Simulation summary

Calculations on Li4CoCu7Si4 (No. 215) with r2SCAN meta-GGA yield a calculated density of 5.84 g/cm³, an E_compound − E_competing phases of 34 meV per atom, a cohesive energy per atom of 3.77 eV per atom and an electronic density of states at the Fermi level N(EF) of 0.21 per eV per atom.
Calculations on InB4Sb5 (No. 160) with r2SCAN+rVV10 (remark: doubtful: it includes the strain energy of another functional's geometry) yield a ΔHf of 0.4 eV per atom.
Calculations on Hf2ZrTiN4 (I4/mmm) with PET-OMat-S (machine-learned potential) (remark: without LO-TO splitting) yield an ω_max(Γ) of 522 cm⁻¹.
Calculations on SrIn2O4 (No. 227) with r2SCAN meta-GGA yield a calculated density of 5.96 g/cm³, an E_compound − E_competing phases of 60 meV per atom and a cohesive energy per atom of 4.75 eV per atom.
With DFT (PBEsol), we obtain for Al3Sb2As (No. 119) a lowest ω_opt(Γ) (< 0 if imaginary) of 58.91 cm⁻¹, a lattice thermal conductivity (κxx + κyy + κzz)/3 at 300 K of 27.28 W m-1 K-1, a lattice thermal conductivity perpendicular to the c axis at 300 K of 30.62 W m-1 K-1 and an orientation-averaged phonon thermal conductivity at 300 K for isotopically pure material of 27.76 W m-1 K-1.
With DFT (PBEsol), we obtain for Ru2PtNi (P-6m2) a C33 of 483.0 GPa, a C44 of 81.98 GPa, a Poisson's ratio (Hill) of 0.340, a polycrystalline P-wave velocity of 5.557 km/s, a transverse sound velocity vt of the polycrystalline aggregate of 2.734 km/s and a Debye temperature from elastic wave velocities of 387.1 K.
With PBEsol, quasi-harmonic to first order, we obtain for Hg3Tl4 (No. 220) an average linear thermal expansion coefficient at 300 K (PBEsol) of 34.4 ppm/°C, a thermodynamic Gruneisen parameter γth from PBEsol at T = 300 K of 2.21 and an isochoric thermal pressure coefficient at 300 K calculated with the PBEsol functional of 3.35 MPa/K.
Calculations on TlNi2S2 (No. 139) with DFT (PBE) yield a ΔHf of -0.3 eV per atom.
Calculations on Cs2MoO4 (No. 70) with HSE06 hybrid DFT yield a net magnetization of 0.0 μB/atom.
With PBE+U, we obtain for Mn2FeF6 (P42/mnm) a volume of 14 Å^3/atom.
Calculations on RbAgSe (No. 129) with r2SCAN+rVV10 yield a ΔHf of -0.8 eV per atom.
With r2SCAN meta-GGA, we obtain for Ba4Al5 (P63/mmc) a calculated density of 3.93 g/cm³. When it is measured, the density is 3.88 g/cm³ (single crystal, measured density).
Calculations on tetragonal BaO2 (No. 139) with DFT (PBEsol) yield a lowest ω_opt(Γ) (< 0 if imaginary) of 162.8 cm⁻¹.
With r2SCAN+rVV10, we obtain for apatite-type Sr5(PO4)3Cl a volume of 14 Å^3/atom. Experimentally, Sr5(PO4)3Cl (P63/m) has a volume of 14.44 Å³/atom (diffraction).
Calculations on BaHg2 (No. 74) with r2SCAN+rVV10 yield a solar absorption efficiency of a flat surface of 39 %, a plasmonic figure of merit −ε′/ε″ at 555 nm of 0.58, a reflectivity at 555 nm of 56 %, a visible light transmittance of a film 10 nm thick of 34 %, a reflectance contrast between polarisations at 555 nm of 26 points and a second-largest principal plasma energy ħω_p as a fraction of the largest of 0.95.
Calculations on Nb2BAs (No. 194) with DFT (PBEsol) yield a K0 of 205 GPa.
Calculations on TaPt3 (No. 59) with r2SCAN meta-GGA yield a root-mean-square band velocity at EF of 4.18 10⁵ m/s.
With DFT (PBE), we obtain for Li2CaPb (Fm-3m) a net magnetization of 0.0 μB/atom.
Calculations on AgFeSe2 (Pmc21) with r2SCAN meta-GGA yield a volume of 24 Å^3/atom.
Calculations on GaAl2BP4 (No. 156) with DFT (PBEsol) yield a ΔHf of -0.3 eV per atom.
With r2SCAN meta-GGA, we obtain for K3IrCl6 (No. 14) a volume of 28 Å^3/atom.
With PBE0, we obtain for BaCd2WO6 (R3) a calculated direct band gap of 4.79 eV and a calculated density of 7.70 g/cm³.
Calculations on Ge with 35% Si, doped with 10^20.18 cm⁻³ Ga, grown at 900 °C with VASP (PBEsol) yield a log₁₀(p/cm⁻³) of 20.18, an acceptor binding energy of 0.0178 eV, a log10 of the solubility limit in cm⁻³ of 20.81 and a μ − μ_sat of -0.384 eV.
With DFT (PBE), we obtain for Br–Si–NH–Si(O)–OCH3 dimers at −1.9% strain a strain and steric energy penalty of 1.07 eV per dimer and an ionisation energy of 4.05 eV.
With HSE06 hybrid DFT, we obtain for CdZnO2 (No. 122) a net magnetization of 0.0 μB/atom.
With DFT (PBE), we obtain for CePd3Al6 (P6/mmm) a maximum on-site magnetic moment of 0.55 μ_B, a saturation magnetic polarisation Js of 0.05 T, an abs(P(EF)) of 30 % and a ferromagnetic stabilization energy relative to the lowest competing magnetic order of 1 meV per magnetic atom.
With DD-r2SCANH with spin-orbit coupling, we obtain for RhPS (No. 198) a calculated band gap of 2.0 eV.
With r2SCAN meta-GGA, we obtain for Ti2InC MAX phase (under biaxial strain of -1% in the (0001) plane) a volume of 15 Å^3/atom.
Calculations on Hf2Ti5N7 (C2/m) with DFT (PBEsol) yield a ΔHf of -1.9 eV per atom.
Calculations on Pb2Sn4SSe5 (Cm) (-1.5% uniaxial strain along [001]) with SCAN yield a calculated Eg^dir of 0.269 eV.
With r2SCAN+rVV10, we obtain for α-B (R-3m) (-2% biaxial strain in the (0001) plane) a volume of 7 Å^3/atom. Measurements on unstrained B (R-3m) find a volume of 7.32 Å³/atom (diffraction).
With r2SCAN+rVV10, we obtain for CsAcGeTe4 (No. 4) a calculated density of 5.58 g/cm³, an E_compound − E_competing phases of 4 meV per atom and a cohesive energy per atom of 3.75 eV per atom.